First-principles data

Calculations on La₀.₅₃Al₀.₄₁Zr₀.₀₆O₁.₅₃ glass with r²SCAN+rVV10 (remark: a learned potential made the glass) yield a density of 5.21 g/cm³. With PBEsol, we obtain for CsCl-type plutonium monoselenide a density of 12.47 g/cm³, a mean distance to the nearest neighbour of 3.034 Å, a lattice constant a of 3.504 Å and a mean distance from the Se site to its 8 nearest neighbours of 3.034 Å. With r²SCAN+rVV10, we obtain for CuC4H4O4·H2O (P-1) a density of 2.19 g/cm³, an energy above competing phases of 113 meV/atom and a cohesive energy of 4.70 eV/atom. Calculations on amorphous Ge48Se23Te21S8 with r²SCAN+rVV10 (remark: a learned potential made the glass) yield a density of 4.941 g/cm³, a Young's modulus of 29.334 GPa, a mean coordination of 2.973, a mean bond length of 2.555 Å and a formation energy of -0.060 eV/atom. Calculations on Ge₀.₃₁Te₀.₀₆Se₀.₆₃ glass with r²SCAN+rVV10 (remark: a learned potential made the glass) yield a density of 4.22 g/cm³. Calculations on Si₀.₆₆Zn₀.₁₈Al₀.₁₆O₁.₇₄ glass with r²SCAN+rVV10 (remark: a learned potential made the glass) yield a density of 2.81 g/cm³. Calculations on Sn₃GeO₆ (R3) with r²SCAN yield a density of 5.26 g/cm³, an energy above competing phases of 57 meV/atom and a cohesive energy of 4.70 eV/atom. With r²SCAN, we obtain for Sr₂Pt₄InGe₃ (P4̄m2) a density of 10.5 g/cm³. With r²SCAN+rVV10, we obtain for BaRh₂Bi₂ (I4/mmm) a density of 9.68 g/cm³. Calculations on LaFe₂Ga (P6₃/mmc) with PBEsol yield a density of 7.226 g/cm³, a mean distance to the nearest neighbour of 2.470 Å, a lattice constant a of 4.178 Å and a mean distance from the Ga site to its 6 nearest neighbours of 2.420 Å. With r²SCAN, we obtain for Li2SrSiO4 (P3121) a density of 3.56 g/cm³, an energy above competing phases of -20 meV/atom and a cohesive energy of 5.50 eV/atom. With r²SCAN, we obtain for Au₃IrOF₄ (P1̄) a density of 10.55 g/cm³, an energy above competing phases of 29 meV/atom and a states at Fermi level of 0.17 per eV per atom. Calculations on Si₀.₅₈Nb₀.₃Zr₀.₀₇Ti₀.₀₅O₂.₁₅ glass with r²SCAN+rVV10 (remark: a learned potential made the glass) yield a density of 3.206 g/cm³, a Young's modulus of 67.474 GPa, a mean coordination of the cations of 4.557, a mean bond length of 1.780 Å and a formation energy of -2.963 eV/atom. With r²SCAN+rVV10, we obtain for Ge₀.₂₁Te₀.₄₆Se₀.₀₈S₀.₂₅ glass (remark: a learned potential made the glass) a density of 4.543 g/cm³, a Young's modulus of 19.771 GPa, a mean coordination of 2.480, a mean bond length of 2.494 Å and a formation energy of -0.083 eV/atom. Calculations on Sn₀.₅₄Ga₀.₃₇Si₀.₀₉O₁.₈₁₅ glass with r²SCAN+rVV10 (remark: a learned potential made the glass) yield a density of 5.817 g/cm³, a Young's modulus of 124.979 GPa, a mean coordination of the cations of 5.302, a mean bond length of 1.984 Å and a formation energy of -1.925 eV/atom. With r²SCAN, we obtain for cubic lanthanum oxide a density of 5.88 g/cm³, an energy above competing phases of -443 meV/atom and a cohesive energy of 6.96 eV/atom. As measured, it has a density of 5.898 g/cm³ (cubic). As measured, La2O3 (P-3m1) has a cohesive energy of 7.03 eV per atom (with the zero-point motion left in, extrapolated to 0 K, from enthalpies of formation and atomisation). Calculations on Ti₃VS₈ (R3̄m) with r²SCAN+rVV10 yield a density of 3.21 g/cm³. Calculations on Cs₃K₂Al₃TiF₁₈ (Cm) with r²SCAN yield a density of 3.01 g/cm³, an energy above competing phases of 49 meV/atom and a cohesive energy of 4.86 eV/atom. With r²SCAN+rVV10, we obtain for Bi₂IrVTe₆ (Pm) a density of 7.74 g/cm³, an energy above competing phases of 154 meV/atom, a cohesive energy of 3.48 eV/atom and a states at Fermi level of 0.08 per eV per atom. With r²SCAN+rVV10, we obtain for barium hexathiohypodiphosphate (P2₁/c) a density of 3.44 g/cm³, an energy above competing phases of -64 meV/atom and a cohesive energy of 4.40 eV/atom. With r²SCAN+rVV10, we obtain for Ca₂YAgAsBr₅ (R3̄m) a density of 4.23 g/cm³, an energy above competing phases of 29 meV/atom and a cohesive energy of 4.12 eV/atom. Calculations on Sr₂₄Hf₆O₃₅Se (P1) with r²SCAN yield a density of 5.97 g/cm³, an energy above competing phases of 101 meV/atom and a cohesive energy of 5.94 eV/atom. With HSE06, we obtain for MgCdHg₂Se₄ (Pmm2) a density of 6.202 g/cm³, a mean distance to the nearest neighbour of 2.636 Å, a lattice constant a of 4.335 Å, a lattice constant b of 4.336 Å, a lattice constant c of 12.16 Å and a mean distance from Hg to its 4 nearest neighbours of 2.674 Å. Calculations on Ir₅Be₃Si₂ (R3̄m) with r²SCAN yield a density of 14.94 g/cm³, an energy above competing phases of 3 meV/atom, a cohesive energy of 6.39 eV/atom and a states at Fermi level of 0.10 per eV per atom. With r²SCAN, we obtain for Y₄In₂N (I4/mmm) a density of 5.59 g/cm³, an energy above competing phases of 93 meV/atom, a cohesive energy of 4.65 eV/atom and a states at Fermi level of 0.46 per eV per atom. Calculations on PdIn16Ge7S32 (C2/m) with r²SCANh yield a density of 4.58 g/cm³ and an energy above competing phases of 109 meV/atom. With r²SCAN+rVV10, we obtain for Sb₂SiS₅ (P2₁/c) a density of 3.49 g/cm³, an energy above competing phases of 56 meV/atom and a cohesive energy of 3.65 eV/atom. Calculations on Ga₄Se₃S (Cm) (Cm order with 44% unlike pairs) with HSE06+D3 yield a density of 4.681 g/cm³, a mean distance to the nearest neighbour of 2.395 Å, a lattice constant a of 12.87 Å, a lattice constant b of 7.434 Å, a lattice constant c of 8.411 Å and a β of the conventional cell of 105.0 °. Calculations on LiHf₄N₅ (I4/m) with r²SCAN+rVV10 yield a density of 11.76 g/cm³, an energy above competing phases of -9 meV/atom, a cohesive energy of 7.16 eV/atom and a states at Fermi level of 0.19 per eV per atom. With r²SCAN, we obtain for barium tellurite (P2₁/m) a density of 5.54 g/cm³, an energy above competing phases of -27 meV/atom and a cohesive energy of 4.66 eV/atom. With r²SCAN+rVV10, we obtain for amorphous Hf79Ti21 oxide (remark: a learned potential made the glass) a density of 8.38 g/cm³. Calculations on Mg2ZrS3 (P-3m1) with r²SCAN+rVV10 yield a density of 3.75 g/cm³, an energy above competing phases of 145 meV/atom, a cohesive energy of 4.76 eV/atom and a states at Fermi level of 0.17 per eV per atom.